Calculated properties

Mg-site Co in CaMgSi (calcium magnesium silicide) [#62] was studied in r2SCAN with HSE06 band edges, where its unpaired electron count at charge 0 equals 3 and its unpaired electron count at charge -1 equals 2.

Ga2PtPd [#4] was studied in r2SCAN, where its stiffness coefficient c44 equals 61.8 GPa, its stiffness coefficient c55 equals 61.3 GPa, its stiffness coefficient c66 equals 62.0 GPa, its stiffness coefficient c15 equals 5.4 GPa, its stiffness coefficient c25 equals 0.2 GPa and its stiffness coefficient c35 equals 0.6 GPa.

the MnHfGe (11-20) surface [#189] was studied in r2SCAN, where its surface formation energy equals 2.08 J m⁻².

Within r2SCAN+U, V6Li2O13 [#12] is found to have a V/N of 11.1 Å³ per atom. Experiment gives it a volume of 11.09 Å³/atom (293 K, diffraction).

Cs2Pa3PuO12 [R-3m] was studied in r2SCAN, where its abs(m_spin) on Pu (SOC) equals 1.08 Bohr magnetons.

IrAcF7 [#4] was studied in r2SCAN, where its saturation magnetisation μ_0M_s equals 0.077 T.

GaIr2Li6 [#166] was studied in r2SCAN, where its mean Bader atomic volume of lithium equals 3.4 Å³, its mean Bader atomic volume of iridium equals 36.9 Å³ and its mean Bader atomic volume of gallium equals 26.6 Å³.

Within r2SCAN, B2 AuZn [Pm-3m] is found to have an Au-5d N(EF) per eV per Au atom of 0.053 and a Zn-3d N(EF) per eV per Zn atom of 0.005.

Within r2SCAN, YbCmS3 [#63] is found to have a mean Bader atomic volume of ytterbium of 14.2 Å³, an average Bader volume of Cm of 19.3 Å³ and a mean Bader atomic volume of sulfur of 27.0 Å³.

Within r2SCAN+rVV10, a statistically disordered mixed crystal of Sn0.378Pb0.622Se [#225] is found to have a formation enthalpy of -0.58 eV per atom.

LuO2 [#2] was studied in r2SCAN, where its lowest zone-center optical phonon frequency (negative if imaginary) equals 64.38 cm^-1.

Within r2SCAN, InPd8Ba3 [#160] is found to have a resistivity–mean free path product along the worst axis of 31.9 ×10⁻¹⁶ Ω m².

Within r2SCAN+U, V(CO3)2 [P21/c] (at 600 K) is found to have a median vg (heat carriers, highest-κ direction) of 2.9 km s⁻¹ and a median relaxation time τ of the heat carriers in the direction of maximum thermal conductivity of 1.2 ps.

Within r2SCAN+rVV10 with HSE06 band edges, La-site Zr in GaCuLa2Se5 [#36] (4a site, fractional coordinates 0, 0.12, 0, growth limit where the defect forms most readily) (remark: further charges may be stable) is found to have an E_form at the VBM (q = +1) of 0.61 eV, an E_form at the VBM (q = 0) of 1.89 eV and an E_form at the VBM (q = -1) of 3.99 eV.

K3La2PuS6 [C2/m] was studied in r2SCAN+rVV10, where its V/N equals 28.1 Å³ per atom.

Within r2SCAN, Sc2Ca2Sb2O [#139] is found to have an O 2p orbital occupancy per atom of 5.1 and an oxygen 2p band centre (filled states only, Fermi level at zero) of -6.31 eV.

Within r2SCAN, Y3Ga3Al [C2/m] is found to have an average Bader charge of Y of 1.52 e, an average Bader charge of Ga of -1.68 e and an average Bader charge of Al of 0.48 e.

CdMg2O3 [#71] was studied in HSE06, where its theoretical energy gap equals 3.30 eV.

Within r2SCAN, TiMn4Al [F-43m] is found to have a stiffness coefficient c11 of 193 GPa, a stiffness coefficient c12 of 48.7 GPa and a stiffness coefficient c44 of 90.2 GPa.

Within OFR2, AuAl [P4/nmm] is found to have a density of states within about 0.4 eV of the Fermi energy of 0.276 states/eV per atom.

NbRb3Po2Se2 [#42] was studied in r2SCAN with spin–orbit coupling, where its spin splitting of the valence band equals 7 meV, its valence-band spin-splitting coefficient α equals 0.07 eV Å, its CB spin splitting equals 6 meV and its conduction band spin splitting parameter αc equals 0.19 eV Å.

Rb2Ti3O7 [P21/m] was studied in r2SCAN, where its energy separation ΔE to the next valence band equals 0.00 eV.

Al5P4As [I-4m2] was studied in PBEsol, where its lowest zone-center optical phonon frequency (negative if imaginary) equals 83.94 cm^-1, its mean clamped-ion dielectric constant equals 8.533, its isotropic average of the lattice thermal conductivity tensor at room temperature equals 40.82 W/m·K, its 300 K lattice thermal conductivity (LTC) transverse to the c axis equals 48.23 W/m·K, its κl,avg (300 K, no isotope scattering) equals 40.82 W/m·K and its static refractive index n(0) averaged over directions equals 2.921.

Within rev-vdW-DF2+SOC, Ni2CoPtSi2 [#99] (at the lattice parameters of PtPdNi2Si2) is found to have a density of states within about 0.2 eV of the Fermi energy of 0.639 states/eV per atom, a max. atomic spin moment ms of 0.296 Bohr magnetons and a maximum absolute local orbital moment of 0.044 Bohr magnetons.